Crystal, Space group, System, Theory, Remark, Result, measured
BrClCsInO₄W, Cmce, -, Boltzmann equation in r2SCAN, -, "share of the lattice thermal conductivity that is tunnelling between modes at 300 K by the Boltzmann equation in r2SCAN 33.56 %; ratio of the best direction's lattice thermal conductivity to the worst's at 300 K by the Boltzmann equation in r2SCAN 2.95; lattice thermal conductivity in its worst direction at 300 K by the Boltzmann equation in r2SCAN 0.30 W/(m K); mean width of the phonons, as a share of their frequency, at 300 K by the Boltzmann equation in r2SCAN 6.46 %; mean lattice thermal conductivity in r2SCAN at 300 K 0.68 W/(m K)", -
Ruddlesden–Popper Ba₃Hf₂S₇, I4/mmm, -, r2SCAN+rVV10, -, electron density of states mass 0.70 m_e; effective density of conduction states at 300 K 1.5e+19 per cm³; distance to the next conduction band 0.08 eV; hole mass 1.1 m_e; hole density of states mass 1.9 m_e; effective density of valence states at 300 K 6.7e+19 per cm³, -
PdTe₂–MoSe₂ monolayer interface, -, -, r2SCAN+rVV10, -, unrelaxed work of separation 0.294 J/m²; spacing 3.463 Å; work function of the contact 4.802 eV; change of vacuum level on adding the sheet -0.064 eV, -
AlPt₂Y, R3̄m, -, DFT (PBEsol), -, lowest optical phonon at the zone centre (negative if imaginary) 111.1 cm⁻¹; resistivity from phonons at 300 K (in the basal plane) 10.68 μΩ cm; resistivity from phonons at 300 K (along c) 24.74 μΩ cm; electron-phonon coupling constant λ 0.388; electrons' mean free path at 300 K 8.579 nm, -
BGaNP, Pmc2₁, -, DFT (LDA), doubtful: it includes the strain energy of another functional's geometry, formation energy -0.47 eV per atom, -
PtRh₂Zn, Cm, -, DFT (r2SCAN), -, reflectance (450 nm) 65 %; reflectance (550 nm) 68 %; reflectance (633 nm) 71 %; reflectance (650 nm) 70 %, -
Cl₆CoNaSc, P3̄1c, -, r2SCAN+U, -, effective density of valence states at 300 K 8.9e+20 per cm³; distance to the next valence band of its spin 0.00 eV; distance to the valence top of the other spin 0.04 eV, -
O₈SrTe₃, P4₂/m, -, DFT (r2SCAN), -, volume 13.3 Å³ per atom, "volume = 13.15 Å³/atom (295 K, diffraction)"
Zr4SbAsP2, P-6m2, -, DFT (r2SCAN), -, states at Fermi level with spin-orbit coupling 0.25 per eV per atom, -
C₁₆H₁₁N₃PtS₄, P1̄, -, r2SCAN+rVV10, -, energy above hull 304 meV/atom; cohesive energy 5.09 eV/atom; density 2.36 g/cm³; formation energy with spin-orbit coupling 0.102 eV/atom, -
Bi₂HfO₆Sr, R3, at 9 gigapascals, SevenNet-l3i5 (machine-learned potential), -, volume 14.7 Å³ per atom, -
tetragonal O₃PbTi, P4mm, uniaxially strained by +2% along [100], mBEEF, -, "energy relative to the unstrained cell 2.102 meV/atom; uniaxial stress, positive in tension 2.534 GPa", -